strontium tin sulfide (SrSnS$_{2}$) [Pmc2$_{1}$] | r2SCAN+rVV10 | closest Sn–S contact distance: 2.49 Å | closest Sr–S contact distance: 3.00 Å
I4/mmm Bi2O2Se(101) on C2/m HgCdO2(010) | r2SCAN+rVV10 | work per unit area to separate the interface into two free surfaces: 0.81 J m-2 | shortest interatomic distance across the interface: 2.22 Å | interface dipole Δ: -0.01 eV
barium zirconium phosphide (BaZrP$_{2}$) [R-3m] | r2SCAN+rVV10 | closest Zr–P contact distance: 2.70 Å | closest Ba–P contact distance: 3.17 Å
amorphous Zr2Al2O7, Nb on Al's site, mean over sites | HSE06 (remark: this method failed its lab check; a learned potential made the glass) | effective Hubbard correlation energy U of the defect in the +1 charge state: 0.77 eV | effective Hubbard correlation energy U of the defect in the 0 charge state: 0.57 eV
C$_{4}$H$_{8}$F$_{2}$O$_{6}$Pb$_{2}$S$_{2}$ [C2/c] | r2SCAN+rVV10 | atomic volume: 10.9 Å^3/atom; vs lab value: volume 11.09 Å³/atom (150 K, diffraction)
Nb-Ru-Ni-Al compound NbRu$_{2}$Ni$_{3}$Al$_{4}$ [P4mm] | SevenNet-0 (machine-learned potential) | atomic volume: 13.3 Å^3/atom
rubidium sodium manganese oxide (Rb$_{2}$NaMnO$_{4}$) [P2$_{1}$/m], (1 0 -1) surface plane, terminated by Rb over O, from the bulk band edges | r2SCAN+U | surface electron affinity χ: 0.95 eV
orthorhombic ZrSi(010) on top of hexagonal BaAgP(0001) | r2SCAN+rVV10 (remark: this method failed a lab check: work of separation) | work per unit area to separate the interface into two free surfaces: 0.734 J m-2
VMnPt4Al2 [P4mm], +1.5% shear strain between [100] and [001] | PBEsol | mean NN distance: 2.663 Å | shortest Mn–X distance (X in the first shell): 2.658 Å | maximum first-shell bond length around manganese: 2.791 Å
Nb-Cu-Ga compound Nb$_{6}$CuGa [Pm-3] | r²SCAN | principal EFG component V$_{zz}$ at the Nb site: 13.2 ×10²¹ V/m² | electric field gradient asymmetry η at the niobium nucleus: 0.16 | magnitude of C$_{Q}$(Nb): 102 MHz | highest NQR transition frequency for Nb: 17.0 MHz | principal EFG component V$_{zz}$ at the Cu site: 0.00 ×10²¹ V/m² | principal EFG component V$_{zz}$ at the Ga site: 0.00 ×10²¹ V/m²
Ti5In4Al [P4/mmm] | r²SCAN | shear modulus G: 61 GPa | Young's modulus E: 153 GPa
ordered SnSe$_{0.5}$S$_{1.5}$ [Pm] | r2SCAN+rVV10 shifted to the HSE06 gap | calculated onset energy in excess of the band gap E$_{g}$: 0.55 eV | absorption threshold for vertical transitions at α = 10 μm⁻¹: 2.72 eV | direct optical absorption coefficient α at λ = 589 nm: 0.50 per μm | maximum theoretical PV efficiency for a 0.5-micrometer-thick absorber (direct absorption only): 14.7 %
magnesium zirconium nitride (Mg$_{4}$ZrN$_{4}$) [P-1] | r²SCAN | effective electron mass along a direction 35° from [010]: 0.30 m_e | electron m* at 23° relative to the a axis: 0.34 m_e | electron effective mass at 34° from the normal to the ab plane: 0.64 m_e
potassium manganese selenide (K$_{6}$MnSe$_{4}$) [P6$_{3}$mc], temp. 300 K | r2SCAN+rVV10 | 50% thermal conductivity accumulation frequency: 28 cm^-1 | 90% thermal conductivity accumulation frequency: 86 cm^-1
La$_{10}$Mg$_{5}$Ga$_{2}$Ge$_{3}$O$_{29}$ [P1] | r2SCANh | density ρ: 6.59 g/cm3 | formation energy with respect to competing phases: 34 meV/atom
Pr-Sn-Bi compound Pr$_{4}$SnBi$_{2}$ [I-42d], (1 0 1) surface plane | r2SCAN+rVV10 | surface energy: 1.01 J m-2
P-3m1 CaMg2N2(0001) on Cmcm BaZnOS(110) | r2SCAN+rVV10 | work per unit area to separate the interface into two free surfaces: 1.57 J m-2 | shortest interatomic distance across the interface: 2.03 Å | interface dipole Δ: -1.02 eV
MgSc2Se4 [I-42d] | r²SCAN | closest Mg–Se contact distance: 2.60 Å | closest Sc–Se contact distance: 2.68 Å
3C-SiC(110) covered by Ni$_{5}$Ga$_{3}$ | r²SCAN | specific interface energy γ$_{i}$: 2.08 J m-2
V-Pd-Cu compound VPdCu [P4/nmm] | r²SCAN | logarithmic derivative of the magnetic moment with respect to volume: 2.42 | modulus of hydrostatic compression: 181 GPa
Ge$_{3}$SeS$_{2}$ [P2$_{1}$/m], conduction-band electrons | r2SCAN+SOC (remark: The undoped crystal's own electrons and holes change the coefficient by 10 μV/K or more up to 10¹⁹ per cm³ at 900 K, and the second set's often at heavier doping and lower temperature too. Those values hang on the gap, and on giving electrons and holes the same relaxation time. r2SCAN usually makes a gap too narrow. HSE06 gives these bands a gap of 0.88 eV) | thermoelectric power (TEP) at 900 K with doping of 1e+18 per cubic centimetre: -307 μV/K | thermoelectric power (TEP) at 900 K with doping of 1e+19 per cubic centimetre: -406 μV/K | thermoelectric power (TEP) at 900 K with doping of 1e+20 per cubic centimetre: -252 μV/K | thermoelectric power (TEP) at 900 K with doping of 1e+21 per cubic centimetre: -133 μV/K
indium silicide (InSi) [Cmc2$_{1}$] | r²SCAN | atomic volume: 23.9 Å^3/atom
sodium chromium oxide (Na$_{3}$CrO$_{4}$) [P-42m], (1 0 1) surface plane | r²SCAN | VBM depth below vacuum: 2.39 eV
gallium sulfide (Ga$_{3}$S) [R-3m] | r2SCAN+rVV10 | hyperbolic bandwidth: 0.00 eV | chroma: 1 | lightness L*: 86 | redness (a*): 1 | CIELAB b*: 0.0 | minimum ħω_p over polarizations: 6.32 eV